DFT results

WSe2 [P63/mmc] was studied in r²SCAN with independent particles and HSE06's gap, at long wavelengths, where its independent-particle birefringence Δn in the long-wavelength limit equals 0.512 and its long-wavelength refractive index (IPA) equals 3.54. In experiments on it, the size of the birefringence is 1.34 (layered, uniaxial, at 1550 nm, optically negative, spectroscopic ellipsometry) and the refractive index is 4.5 (at 589 nm, only one index listed).